Computed values

Q: What does r²SCAN+U give for MnZnLa2O6 (#148)?
A: The critical temperature for antiferromagnetic order is 5.0 K, the magnetic ordering temperature in the mean-field approximation is 7.0 K, the Weiss temperature θW is -14 K, the magnon energy bandwidth is 1.8 meV, the maximum spin wave speed c_max is 1.2 km/s and the lowest magnon velocity is 0.54 km/s.

Task: estimate the r²SCAN+rVV10 with HSE06 band edges result for SrHfO3 (101) (Pnma)/Ca2ZnN2 (001) (I4/mmm).
Answer: valence band lineup (film measured from the substrate) -1.95 eV and conduction band lineup (film measured from the substrate) 2.19 eV

Q: What does r²SCAN+U give for NpCoBa2O6 (#225)?
A: The calculated band gap is 2.28 eV.

Q: What does DFT (r2SCAN) give for IrNiCo2 (#119)?
A: The cobalt 3d density of states at the Fermi energy per eV per cobalt atom is 0.67, the nickel 3d density of states at the Fermi energy per eV per nickel atom is 0.44 and the iridium 5d density of states at the Fermi energy per eV per iridium atom is 0.57.

Q: What does DFT (PBEsol) give for perovskite NbSrNO2?
A: The volume per atom is 12.8 A^3/atom.

Q: What does DFT (r2SCAN) give for Sr2MgGa3Al4 (P-4m2)?
A: The ωp is 3.62 eV, the r.m.s. Fermi speed is 7.41 ×10⁵ m/s, the ρ0 × λ is 29.6 ×10⁻¹⁶ Ω m², the ωp,min is 1.48 eV, the Drude plasma energy (maximum over directions) is 4.30 eV and the figure of merit ρλ along the optimal transport axis is 21.3 ×10⁻¹⁶ Ω m².

Task: estimate the SG4 result for CeCs2I6 (#164).
Answer: heat of formation -1.46 eV atom⁻¹

Q: What does r²SCAN+rVV10 give for GaAs (110) (F-43m) covered by HfGe2 (021) (Cmcm)?
A: The shortest interfacial contact distance is 2.40 Å and the interface dipole barrier is 0.13 eV.

Task: estimate the r²SCAN+U result for UCs2Cl4F2 (#2).
Answer: average Bader volume of Cs 38.4 Å³, average Bader volume of U 18.6 Å³, average Bader volume of Cl 34.9 Å³ and average Bader volume of F 19.0 Å³

Q: What does r²SCAN shifted to the HSE06 gap give for HgAg2TlF8 (#22)?
A: The calculated offset of the absorption onset above the band gap is 0.04 eV, the direct optical absorption onset E_onset at 10 μm⁻¹ is 1.62 eV, the direct-transition absorption coefficient α(589 nm) is 0.88 per μm and the ideal solar cell efficiency for a 0.5 μm thick absorber with direct absorption only is 26.7 %.

Task: estimate the DFT (r2SCAN) result for PdCaAs (#194).
Answer: imaginary part of the dielectric constant due to interband transitions at 3 eV 8.1 and imaginary part of the dielectric constant due to interband transitions at 5 eV 6.5

Task: estimate the DFT (r2SCAN) result for Pd5Ir (#187).
Answer: free-carrier plasma energy without interband screening 5.83 eV, lowest bare plasma energy over all polarisations 4.59 eV, energy of the lowest-lying plasmon 8.05 eV, plasmonic quality factor −ε1/ε2 at 633 nm 0.62, solar absorptance of an opaque sample 26 % and daylight transmittance of a 10 nm film 19 %

Task: estimate the hybrid DFT (HSE06) result for SmHI2 (#194) (remark: 4f levels left out).
Answer: calculated Eg^dir 3.93 eV

Task: estimate the DFT (r2SCAN) result for Fe2TaB (#63).
Answer: absolute local spin moment on Fe including SOC 1.88 μ_B

Task: estimate the r²SCAN+rVV10 result for AgPtSe4 (Imma).
Answer: imaginary part of the dielectric constant due to interband transitions at 0.5 eV 2.1, imaginary part of the dielectric constant due to interband transitions at 0.75 eV 3.7, imaginary part of the dielectric constant due to interband transitions at 1 eV 6.6, imaginary part of the dielectric constant due to interband transitions at 1.25 eV 7.2, imaginary part of the dielectric constant due to interband transitions at 1.5 eV 5.6 and imaginary part of the dielectric constant due to interband transitions at 2 eV 14

Q: What does r²SCAN+U give for FeLiGe2O6 (#15)?
A: The single-axis rms displacement u_rms (Li, 298 K) is 0.134 Å, the single-axis rms displacement u_rms (Fe, 298 K) is 0.071 Å, the single-axis rms displacement u_rms (Ge, 298 K) is 0.070 Å and the single-axis rms displacement u_rms (O, 298 K) is 0.084 Å.

Q: What does hybrid DFT (HSE06) give for a-Se-As (43 at.% As, balance Se) (remark: a learned potential made the glass)?
A: The calculated E_gap (excl. tail states) is 2.128 eV.

Task: estimate the DFT (r2SCAN) result for CuTi3 (#223) (in the unit cell of Ti3Pd).
Answer: average nearest-neighbor distance 2.598 Å and ⟨dNN⟩ (Cu site, 12-fold coordination) 2.821 Å

Q: What does HSE06 + spin-orbit coupling give for holes in the valence band of MgTi2O10P2 (#14)?
A: The S at carrier concentration 1e+18 cm⁻³ and T = 900 K is 822 μV K⁻¹, the S at carrier concentration 1e+19 cm⁻³ and T = 900 K is 624 μV K⁻¹, the S at carrier concentration 1e+20 cm⁻³ and T = 900 K is 425 μV K⁻¹ and the S at carrier concentration 1e+21 cm⁻³ and T = 900 K is 226 μV K⁻¹.

Q: What does DFT (r2SCAN) give for RhPdSe3 (#148)?
A: The main component Vzz of the EFG tensor at Rh is -0.09 ×10²¹ V/m², the asymmetry parameter η of the Rh EFG tensor is 0.00, the main component Vzz of the EFG tensor at Se is -15.7 ×10²¹ V/m² and the asymmetry parameter η of the Se EFG tensor is 0.19.

Task: estimate the DFT (r2SCAN) result for Hf3Gd4O12 (#2).
Answer: slope of ln(magnetic moment) vs. ln(volume) 0.02 and incompressibility K 170 GPa

Task: estimate the PET-OMat-S (machine-learned potential) result for defect chalcopyrite Ga2CdSe4.
Answer: volume per atom 27.1 A^3/atom
Experiment gives Ga2CdSe4 (I-4) a volume of 25.28 Å³/atom (diffraction).

Task: estimate the r²SCAN+rVV10 result for Ni(111) on BaWO4(001) (scheelite structure) (remark: this method failed a lab check: a work of adhesion's change between two substrates).
Answer: ideal work of separation 0.75 J/m2, work of adhesion Wad (at most 2γ_metal) 0.75 J/m2 and equilibrium contact angle 134 °

Task: estimate the DFT (r2SCAN) result for the Fe2CaAs2 (1 0 3) surface (#139) (Fe-terminated, with As beneath).
Answer: electron work function 3.99 eV
As measured, Fe2CaAs2 (122-type iron arsenide, I4/mmm) has a work function of 2.7 eV ((001) face, photoemission spectroscopy).